Calculated properties

PbO in P63/mmc, on the lattice of BaO / r2SCAN+SOC (remark: doubtful: the gap is so narrow that the bands may be crossed or inverted) / calculated smallest direct gap 0.104 eV; vs experiment: unstrained PbO (P4/nmm): smallest direct gap 2.84 eV (300 K, optical absorption)
C40 NbSi2, (10-11) surface plane, top layer Si, then NbSi / r²SCAN / work function 4.5 eV; vs experiment: NbSi2 (P6222): work function 4.34 eV
C32H32ClN4O4Ru2 in #82 / r2SCAN+rVV10 shifted to the HSE06 gap / calculated onset above band gap 0.31 eV / onset of direct absorption at 10 per μm 2.65 eV / direct absorption at 589 nm 0.00 per μm / efficiency of an ideal solar cell 0.5 μm thick by direct absorption 4.9 %
Cu2Bi in P63/mmc, on the lattice of Cu2In / r²SCAN / calculated band gap 0.0 eV
CuNiSe4 in #12 / r²SCAN / states at the Fermi level per eV per atom of its element (Cu 3d) 0.18 / states at the Fermi level per eV per atom of its element (Ni 3d) 0.42 / states at the Fermi level per eV per atom of its element (Se 4p) 0.38
Y5Sn2Bi2 in #64 / r2SCAN+rVV10 / elastic constant (C11) 126 GPa / elastic constant (C12) 40.4 GPa / elastic constant (C13) 37.7 GPa / elastic constant (C22) 115 GPa / elastic constant (C23) 22.8 GPa / elastic constant (C33) 118 GPa
BaZrO3 in I4/mcm / r²SCAN / electron Frohlich coupling 2.29 / electron polaron binding 164 meV / electron polaron mass 0.91 m_e / hole Frohlich coupling 4.13 / hole polaron binding 305 meV / hole polaron mass 5.1 m_e
CaMnO2 in #166 / r2SCAN, with HSE06's ε∞ / highest vibration at Γ, with the longitudinal shift 575 cm⁻¹
Zr9C4O2 in P-3c1 / r²SCAN / nearest neighbours (Zr–C) 2.28 Å / nearest neighbours (Zr–O) 2.32 Å
Ba2ZnAsN in #11 / r2SCAN+rVV10 / energy above hull 0.0 meV/atom / cohesive energy 3.77 eV/atom / density 5.54 g/cm³
Sc2RhSi2 in #127 / r²SCAN / permittivity at 633 nm (ε1) 9.9 / permittivity at 633 nm (ε2) 15
Mg6IrAg2 in #164 / PET-OMAD-S (machine-learned potential) / lowest optical phonon at the zone centre (negative if imaginary) 51.46 cm⁻¹
Nb3CoAl3Si2 in #189 / HSE06 / density of states within about 0.2 eV of the Fermi level 0.282 states/eV per atom
CaAl2O(BO3)2 in #167, negative charge carriers (e⁻) / r2SCAN + spin-orbit coupling / Seebeck coefficient at 300 K (doping 1e+18 per cm³) -416 μV/K / Seebeck coefficient at 300 K (doping 1e+19 per cm³) -224 μV/K / Seebeck coefficient at 300 K (doping 1e+20 per cm³) -73 μV/K
CrGeTe3 in #148, temperature: 300 K / r2SCAN+rVV10 / lattice thermal conductivity within one 100 nm grain (a) 5.9 W/(m K) / lattice thermal conductivity within one 100 nm grain (b) 5.9 W/(m K) / lattice thermal conductivity within one 100 nm grain (c) 0.69 W/(m K)
P63/m AcBr3(10-11) on Pm-3m BaSnO3(100) / r2SCAN+rVV10 with HSE06 band edges / valence offset (film less substrate) 1.44 eV / conduction offset (film less substrate) 3.79 eV
amorphous Si77K23 oxide / r2SCAN+rVV10 (remark: a learned potential made the glass) / electronic dielectric constant 2.15 / static dielectric constant 5.25
Ta4FeCo in I422 / r²SCAN / lowest optical phonon at the zone centre (negative if imaginary) 86.87 cm⁻¹
K2MgSnS4 in #82 / r2SCAN+rVV10 shifted to the HSE06 gap / onset of direct absorption at 1 per μm 3.65 eV / calculated onset above band gap 0.07 eV / onset of direct absorption at 10 per μm 4.17 eV / direct absorption at 589 nm 0.00 per μm / efficiency of an ideal solar cell 0.5 μm thick by direct absorption 0.7 %
Cu2CdSiSe4 in #121 / r²SCAN / energy above hull 0.0 meV/atom / cohesive energy 3.43 eV/atom / density 5.41 g/cm³
MgGaTiO4 in #91 / r2SCAN+U / log moment slope with log volume 0.25 / hydrostatic bulk modulus 188 GPa
Bi2STe2 in Cm / MACE-MPA-0+D3(BJ) (machine-learned potential) / volume 30 Å³/atom; vs experiment: Bi2STe2 (R-3m): volume 32.29 Å³/atom (diffraction)
SrFeRuGe2 in #119 / r²SCAN / wavelength (dip in reflectance) 610 nm / reflectance (dip in reflectance) 45 %
BaLa2O4 in #227, point defect V_{O} / DD-RSH-CAM (remark: further charges may be stable) / transition level above valence band (+2/+1) 3.63 eV / transition level below conduction band (+2/+1) 2.57 eV / transition level above valence band (+1/0) 4.98 eV / transition level below conduction band (+1/0) 1.22 eV
MoNi4 in #166, same cell size and shape as MoPd4 / r²SCAN / bulk modulus 31 GPa
La2Mg4RhPd in #38 / r²SCAN / mean Bader charge (La) 1.16 e / mean Bader charge (Mg) 0.98 e / mean Bader charge (Rh) -3.29 e / mean Bader charge (Pd) -2.94 e
SrPb4Se5 in #71 / BEEF-vdW / calculated band gap 1.1 eV
AgCrTiS4 in I212121, at 300 K / r²SCAN / lattice thermal conductivity within one 100 nm grain (a) 2.0 W/(m K) / lattice thermal conductivity within one 100 nm grain (b) 1.8 W/(m K) / lattice thermal conductivity within one 100 nm grain (c) 1.3 W/(m K)
BiScO3 in #160 / r²SCAN (remark: signs depend on the cell's orientation) / electrons' part of the Pockels coefficient (r33) 1.25 pm/V / electrons' part of the Pockels coefficient (r51) 1.10 pm/V / electrons' part of the Pockels coefficient (r13) 1.03 pm/V / electrons' part of the Pockels coefficient (r22) -0.08 pm/V
Sc2Ni in #227 / r²SCAN / shear modulus 31.1 GPa / Young's modulus 83.7 GPa / Poisson ratio 0.35 / density 4.50 g/cm³ / hydrostatic bulk modulus 90.4 GPa / universal anisotropy index 0.18
ordered Sn0.25Si0.375Ge0.375 in #8 / HSE06 / hole mass (harmonic mean over directions) 0.118 m_e / shear modulus (Hill average) 49.82 GPa / Young's modulus (Hill average) 121.3 GPa / highest zone-centre vibration of the computed cell 471.4 cm⁻¹ / energy of mixing from SnSi3 and SnGe3 in the Cm structure -3.267 meV/atom / Poisson's ratio (Hill average) 0.218
GaSb (111)A on a WSe2 (0001) substrate / r2SCAN+rVV10 / work of separation 0.33 J/m² / shortest distance across 3.46 Å / interface dipole 0.13 eV